Sc2BrCl2 [C2/m] by r²SCAN+rVV10 -> energy above hull 14 meV/atom, cohesive energy 4.43 eV/atom, density 3.18 g/cm³
Pt₃Rh₂Ta₃ [Immm, orthorhombic] by r2SCAN meta-GGA -> elastic constant (C44) 130 GPa, elastic constant (C55) 144 GPa, elastic constant (C66) 158 GPa
Ba₅Ge₂N₆ [C2/c, monoclinic], Mn dopant on a Ge site by r²SCAN, against HSE06's band edges -> defect's donor level, below the conduction-band bottom 0.06 eV, defect's acceptor level, above the valence-band top 2.21 eV, defect's deepest level, from the nearer band edge 1.03 eV
AcSm₂K₃Se₆ [C2/m, monoclinic] by r²SCAN+rVV10 -> electron mass (along b) 0.48 m_e, electron mass (at 6° from the normal to the bc plane) 0.52 m_e, electron mass (at 6° from c) 0.71 m_e
ordered Ta₀.₂Nb₀.₈Rh [P4/mmm, tetragonal] by r2SCAN meta-GGA -> calculated band gap with spin-orbit coupling 0.00 eV
ZnFe₃Hf₄ [P4/mmm, tetragonal] by r2SCAN meta-GGA -> shear modulus 69.1 GPa, Young's modulus 178 GPa, Poisson ratio 0.28, density 12.2 g/cm³, hydrostatic bulk modulus 138 GPa, universal anisotropy index 0.06
(H3O)LiSO4 [Pna21], holes by r²SCAN + spin-orbit coupling (remark: The holes are so heavy that they may hop rather than move in bands, which the calculation assumes) -> Seebeck coefficient at 900 K (doping 1e+18 per cm³) 858 μV/K, Seebeck coefficient at 900 K (doping 1e+19 per cm³) 659 μV/K, Seebeck coefficient at 900 K (doping 1e+20 per cm³) 461 μV/K, Seebeck coefficient at 900 K (doping 1e+21 per cm³) 262 μV/K
NiCaSi₂ [P6₃/mmc, hexagonal], +2% axial strain along [0001] at fixed cross-section by mTASK -> density of states within about 0.2 eV of the Fermi level 0.255 states/eV per atom
Pb₃Mn₂Se₃Te₂ [R3̄m, rhombohedral] by HSE06 hybrid DFT -> magnetic moment 1.00 μB per atom
cuprite dicopper oxide, complex formed by a Mg dopant on a Cu site and a Zn dopant on a Cu site by HSE06 hybrid DFT -> binding energy (positive if they attract) (Fermi level at the valence band's top) -0.26 eV
PSI [C2/m, monoclinic] by r²SCAN+D3(BJ) -> volume 26.0 Å³ per atom
Pna21 MgGeN2(010) on P-4m2 InGaP2(112) [zincblende (110)] by r²SCAN+rVV10 -> work of separation 1.41 J/m², shortest distance across 1.72 Å, interface dipole -0.67 eV
ZnCaSr₃ [C2/m, monoclinic] by r2SCAN meta-GGA -> electrons per atom (filled shells, Zn 3d) 10, band centre from the Fermi level (filled shells, Zn 3d) -7.40 eV
Sr3Ga3N5 [P-1], holes by HSE06 + spin-orbit coupling -> Seebeck coefficient at 900 K (doping 1e+18 per cm³) 744 μV/K, Seebeck coefficient at 900 K (doping 1e+19 per cm³) 546 μV/K, Seebeck coefficient at 900 K (doping 1e+20 per cm³) 349 μV/K, Seebeck coefficient at 900 K (doping 1e+21 per cm³) 164 μV/K
WLaO₄ [Cmmm, orthorhombic] by r2SCAN meta-GGA -> bulk modulus 174 GPa
TiBe₂SiN₄ [I4̄2m, tetragonal], temperature: 300, grain: 20 by Boltzmann equation in PET-MAD, on a structure that the potential relaxed and DFT didn't -> mean lattice thermal conductivity at 300 K by the Boltzmann equation in a learned potential 50.62 W/(m K), lattice thermal conductivity in its best direction at 300 K by the Boltzmann equation in a learned potential 56.49 W/(m K), lattice thermal conductivity in its worst direction at 300 K by the Boltzmann equation in a learned potential 38.88 W/(m K), ratio of the best direction's lattice thermal conductivity to the worst's at 300 K by the Boltzmann equation in a learned potential 1.45, mean lattice thermal conductivity with one isotope of each element at 300 K by the Boltzmann equation in a learned potential 52.47 W/(m K), mean width of the phonons, as a share of their frequency, at 300 K by the Boltzmann equation in a learned potential 0.40 %
InSc₄C₂As [P6̄m2, hexagonal] by r2SCAN meta-GGA (remark: metallic, and in good metals electrons carry most of the heat) -> bulk over shear modulus 1.62, longitudinal sound speed 6.23 km/s, transverse sound speed 3.63 km/s, mean sound speed 4.02 km/s, Debye temperature 462 K, minimum lattice thermal conductivity 1.1 W/(m K)
ordered Cs₀.₆Li₀.₄Br [Imm2, orthorhombic], neutral vacant Br site (3-fold site), pure-element reservoirs, 30-atom supercell by DFT (PBEsol) (remark: doubtful: it relaxed to a cell whose proportions differ from the given one's by over 8%) -> formation energy 4.15 eV
TaVAl2 [P4/mmm] by r2SCAN meta-GGA -> formation energy -0.25 eV per atom
Ti₃La₂Cs₂O₁₀ [Fmm2, orthorhombic] by r2SCAN meta-GGA -> distance to the next valence band 0.00 eV
AlSbSiO₆ [P3, trigonal] by r²SCAN+rVV10 -> volume 12.1 Å³ per atom
hexagonal zinc(II) selenide, uniaxial strain ε = +1% along [11̄00] by r2SCAN meta-GGA -> lattice constant a 4.024 Å, lattice constant c 6.561 Å, density 5.247 g/cm³, mean distance to the nearest neighbour 2.455 Å, shortest distance from Se to its first shell of neighbours 2.455 Å, longest distance from Se to its first shell of neighbours 2.461 Å; vs experiment: unstrained ZnSe (P63mc): a = 4.003, c = 6.54 Å (single crystal); unstrained ZnSe (wurtzite, P63mc): density 5.266 g/cm³
IrRh2Ni2Al5 [R3m], (11-20) surface, 6.2 Å film by HSE06 hybrid DFT (remark: doubtful: it includes the strain energy of another functional's geometry) -> surface energy 1.86 J/m²
In₂Ca [P6₃/mmc, hexagonal], +4.5% biaxial strain parallel to (112̄0) by r2SCAN meta-GGA -> strain normal to the (11-20) plane -2.374 %